Task: estimate the r2SCAN+rVV10 result for SnSe2(0001) deposited on ZnO(0001)A.
Answer: ideal work of separation (W_sep) 0.469 J m-2, shortest distance across the interface 2.82 Å and interface dipole Δ 0.131 eV

Task: estimate the r2SCAN+rVV10 result for ILa2Zn2 (#166).
Answer: average atomic basin volume of lanthanum from Bader analysis 26.1 Å³, average atomic basin volume of zinc from Bader analysis 22.9 Å³ and average atomic basin volume of iodine from Bader analysis 43.2 Å³

Q: What does r2SCAN+rVV10 shifted to the HSE06 gap give for CsK2TlI4 (P2/m)?
A: The E_onset (direct absorption, α = 1/μm) is 4.34 eV, the calculated onset energy in excess of the band gap Eg is 0.12 eV, the E_onset (direct absorption, α = 10/μm) is 4.71 eV, the α at 589 nm (direct transitions only) is 0.00 per μm and the ideal solar cell efficiency for a 0.5 μm thick absorber with direct absorption only is 0.0 %.

Task: estimate the r2SCAN result for PdPtAg14 (Amm2).
Answer: Pd 4d PDOS at EF (states/eV/Pd atom) 0.32, Pt 5d PDOS at EF (states/eV/Pt atom) 0.40 and Ag 4d PDOS at EF (states/eV/Ag atom) 0.046

Q: What does r2SCAN with HSE06 band edges give for a Ga_Ti center in KTP-type RTP (Wyck. 4a, frac. coords. 0.25 0.76 0.82, most defect-favoring growth limit)?
A: The defect formation energy with EF halfway between the VBM and CBM is 0.35 eV.

Q: What does HSE06 + spin-orbit coupling give for tungsten digermanide (#62)?
A: The Seebeck coefficient along a at zero doping and T = 300 K is -33 μV/K, the Seebeck coefficient along a at zero doping and T = 600 K is -44 μV/K, the Seebeck coefficient along a at zero doping and T = 900 K is -48 μV/K, the intrinsic b-axis thermopower at 300 K is 38 μV/K, the intrinsic b-axis thermopower at 600 K is 62 μV/K and the intrinsic b-axis thermopower at 900 K is 73 μV/K.

Q: What does r2SCAN give for GaInSr (#44)?
A: The average interband dielectric loss factor ε″ over the 800–2500 nm band is 28.

Task: estimate the r2SCAN result for AlTh (#63).
Answer: incompressibility 74 GPa

Task: estimate the HSE06 result for zinc molybdenum oxide (#13).
Answer: calculated Eg (direct) 3.55 eV and calculated E_gap with SO coupling 3.54 eV
As measured, it has an optical gap of 3.17 eV (at an unstated temperature, by optical absorption, on a powder of microcrystals) and a band gap of 3.22 eV (wolframite).

Task: estimate the r2SCAN result for Li2Ba5W3O15 (P63mc).
Answer: shear modulus G 55 GPa and Young's modulus 140 GPa

Task: estimate the r2SCAN result for a BaPdSi(110) slab (#198).
Answer: workfunction 2.2 eV

Task: estimate the r2SCAN result for AsCuLi2 (#194).
Answer: ηQ(As) 0.00, size of the As NMR quadrupolar coupling CQ 11.1 MHz and highest ν_NQR(As) 5.53 MHz

Task: estimate the r2SCAN result for Ir2Mg2RuY3Zn (#38).
Answer: ε2^inter(3 eV) 14 and ε2^inter(5 eV) 6.1

Task: estimate the r2SCAN+rVV10 result for YNi2(100) deposited on AlGaN2(010) [wurtzite (10-10)] (remark: this method failed a lab check: work of separation).
Answer: ideal work of separation (W_sep) 2.93 J m-2

Task: estimate the HSE06 + spin-orbit coupling result for electrons in K2PdH4 (I4/mmm).
Answer: thermopower S with 1e+18 carriers/cm³ at 600 K -563 μV/K, thermopower S with 1e+19 carriers/cm³ at 600 K -366 μV/K, thermopower S with 1e+20 carriers/cm³ at 600 K -183 μV/K and thermopower S with 1e+21 carriers/cm³ at 600 K -84 μV/K

Task: estimate the GW (G₀W₀@r2SCAN) result for HgO (P3221).
Answer: Z(VBM) 0.74 and QP weight at the CBM 0.78

Q: What does r2SCAN give for HfPRu (#62)?
A: The ωp is 2.82 eV, the rms band velocity at the Fermi level is 2.74 ×10⁵ m/s, the product of resistivity and mean free path is 18.2 ×10⁻¹⁶ Ω m², the smallest principal plasma frequency is 2.60 eV, the ħω_p (max) is 3.14 eV and the resistivity × MFP along the best axis is 15.5 ×10⁻¹⁶ Ω m².

Task: estimate the BLYP result for M'-YTaO4 (P2/c).
Answer: ΔEf -3.4 eV per atom
Experiment gives it a formation enthalpy of -3.571 eV/atom (M' monoclinic, powder, 298 K, oxide melt solution calorimetry with literature oxide enthalpies).

Task: estimate the r2SCAN result for Al3Pt2 (#164).
Answer: total DOS at the Fermi energy calculated with SOC 0.17 per eV per atom and spin-orbit-corrected cohesive energy E_coh 5.28 eV per atom

Q: What does r2SCAN+rVV10 give for BaSrTi2O6(100) [perovskite (110)] deposited on Ga2Se3(010)?
A: The ideal work of separation (W_sep) is 0.74 J m-2, the shortest distance across the interface is 1.90 Å and the interface dipole Δ is -1.43 eV.

Q: What does r2SCAN give for Gd3O3Sb (#12)?
A: The cell volume per atom is 19 A^3/atom.
In the lab, it shows a volume of 19.30 Å³/atom (293 K, diffraction).

Task: estimate the r2SCAN result for the V_Ge-F_O complex in alpha-quartz germanium(IV) oxide (#152) (remark: F_O–v_Ge(-3) may not be converged; F_O–v_Ge can rearrange into a lower defect; v_Ge can rearrange into a lower defect).
Answer: complex binding energy (> 0 is attractive) for F_O^- + V_Ge^2- ⇌ (F_O–V_Ge)^3- 3.83 eV

Q: What does HSE06 give for Cl2Te2U (#12)?
A: The calculated band gap is 0.5 eV.

Q: What does r2SCAN give for Fe3Ge2Sn (#191)?
A: The ΔEf is 0.0 eV per atom.